| crystal | symmetry | system | measured | theory | remark | result |
|---|---|---|---|---|---|---|
| amorphous Hf20Zr7.9La6.5O65.6 | - | - | - | r2SCAN+rVV10 | a learned potential made the glass | Cahill-Pohl minimum thermal conductivity at 300 K 0.87 W/(m K); Cahill-Pohl minimum thermal conductivity at high temperature 0.96 W/(m K); longitudinal speed of sound 4.75 km/s; transverse speed of sound 2.46 km/s |
| beta-GaSe | P63/mmc | uniaxially strained by +0.75% along [1-100] | - | r2SCAN+D3(BJ) | - | energy relative to the unstrained cell 0.411 meV/atom; uniaxial stress, positive in tension 0.707 GPa |
| Al2FeTeO8 | Cmmm | at 600 kelvin | - | r2SCAN+U | - | median free path (heat carriers) 26 nm; median speed (heat carriers) 4.5 km/s; median lifetime (heat carriers) 5.3 ps |
| GaPTeS3 | P1 | - | - | r2SCAN + spin-orbit coupling | - | valence spin splitting 6 meV; valence spin splitting coefficient α 0.17 eV Å; conduction spin splitting 6 meV; conduction spin splitting coefficient α 0.20 eV Å |
| Ga2Pt2CoMnTi2 | P-4m2 | - | - | r2SCAN | - | mean Bader charge (Ti) 1.42 e; mean Bader charge (Mn) 0.24 e; mean Bader charge (Co) -0.19 e; mean Bader charge (Pt) -1.68 e; mean Bader charge (Ga) 0.24 e |
| K2MgBr3F | Immm | - | - | r2SCAN+rVV10 | - | nearest neighbours (Mg–F) 1.97 Å; nearest neighbours (Mg–Br) 2.67 Å; nearest neighbours (K–Br) 3.24 Å |
| Au3Rb3Sb2 | R-3m | - | - | r2SCAN+rVV10 | - | shear modulus 9.6 GPa; Young's modulus 25.3 GPa; Poisson ratio 0.31; density 7.02 g/cm³; hydrostatic bulk modulus 22.0 GPa; universal anisotropy index 1.8 |
| Nb3Ti5 | Pmm2 | - | - | r2SCAN | - | elastic constant (C44) 21.3 GPa; elastic constant (C55) 30.3 GPa; elastic constant (C66) 29.0 GPa |
| YOF | Fddd | hole transport | - | HSE06 + spin-orbit coupling | - | Seebeck coefficient at 300 K (doping 1e+18 per cm³) 696 μV/K; Seebeck coefficient at 300 K (doping 1e+19 per cm³) 498 μV/K; Seebeck coefficient at 300 K (doping 1e+20 per cm³) 305 μV/K; Seebeck coefficient at 300 K (doping 1e+21 per cm³) 146 μV/K |
| MnEuOSe | Cmc21 | - | - | r2SCAN | - | volume 20.9 Å³ per atom |
| Mo2CrTlO8 | Pnma | - | - | r2SCAN+U shifted to the HSE06 gap | - | onset of direct absorption at 1 per μm 4.27 eV; theoretical onset above band gap 0.02 eV; onset of direct absorption at 10 per μm 4.79 eV; direct absorption at 589 nm 0.00 per μm; efficiency of an ideal solar cell 0.5 μm thick by direct absorption 0.0 % |
| MgNaBO3 | P-1 | - | - | r2SCAN | - | lowest optical phonon at the zone centre (negative if imaginary) 129.6 cm⁻¹; mean electronic relative permittivity 2.551; long-wavelength refractive index (mean over directions) 1.597 |
| K2CaThO4 | P2/m | - | - | r2SCAN | - | electron density of states mass 0.73 m_e; effective density of conduction states at 300 K 1.6e+19 per cm³; distance to the next conduction band 0.16 eV; hole mass 2.4 m_e; hole density of states mass 3.0 m_e; effective density of valence states at 300 K 1.3e+20 per cm³ |
| ordered Mg0.5Hg0.5Se | Pmn21 | electrons in the conduction band | - | HSE06 + spin-orbit coupling | - | highest power factor over relaxation time (300 K) 1.5 ×10¹⁰ W/(m K² s); highest power factor over relaxation time (600 K) 4.0 ×10¹⁰ W/(m K² s); highest power factor over relaxation time (900 K) 7.2 ×10¹⁰ W/(m K² s) |
| GaPrSi | P-6m2 | - | - | r2SCAN | - | shear modulus 55 GPa; Young's modulus 136 GPa |
| Ga2GeS | I-42d | - | - | r2SCAN | - | electronic permittivity 11.1; ionic permittivity 4.17; refractive index 3.33; birefringence 0.153; reflectance below the gap 0.290; electronic polarisability 16.2 Å³ per formula unit |
| In2CuAgS4 | I-42m | hole transport | - | r2SCAN + spin-orbit coupling | The undoped crystal's own electrons and holes change the coefficient by 10 μV/K or more up to 10¹⁹ per cm³ at 600 K and up to 10²⁰ at 900 K, and the second set's often at heavier doping and lower temperature too. Those values, of which some even have their sign reversed, hang on the gap, and on giving electrons and holes the same relaxation time. r2SCAN usually makes a gap too narrow. HSE06 gives these bands a gap of 1.09 eV | Seebeck coefficient at 900 K (doping 1e+18 per cm³) -125 μV/K; Seebeck coefficient at 900 K (doping 1e+19 per cm³) -6 μV/K; Seebeck coefficient at 900 K (doping 1e+20 per cm³) 325 μV/K; Seebeck coefficient at 900 K (doping 1e+21 per cm³) 175 μV/K |
| SnCs2Cl4Br2(100) surface | I4/mmm | 11.3 Å thick | - | LDA | - | surface ionization energy 6.88 eV |
| V2ThEuO8 | I-4m2 | - | - | r2SCAN | - | sizes of spin moments (with spin-orbit coupling, Eu) 6.43 μB; sizes of spin moments (with spin-orbit coupling, V) 0.14 μB; net spin moment (with spin-orbit coupling) 6.98 μB per formula unit |
| monazite CePO4 | - | - | bulk modulus 121 GPa (polycrystal) | r2SCAN+U | - | gap slope with pressure -5.5 meV/GPa; theoretical gap slope with log volume 0.64 eV; theoretical least direct gap slope with log volume 0.66 eV; log moment slope with log volume 0.05; hydrostatic bulk modulus 117 GPa |
| Cu2BaGeS4 | P3121 | - | - | r2SCAN | - | spontaneous polarisation 0.0 μC/cm² |
| Mg2Ca5 | R-3m | - | - | r2SCAN | - | states at the Fermi level 0.89 per eV per atom |
| Zn3IrCa(100) surface | P4/nmm | top layer half a plane of Zn, then CaIrZn | - | r2SCAN | - | work function 3.95 eV |
| KAsF6 | R-3 | +3% uniaxial strain along [0001], other dimensions held | - | PBEsol | - | static dielectric constant 8.5 |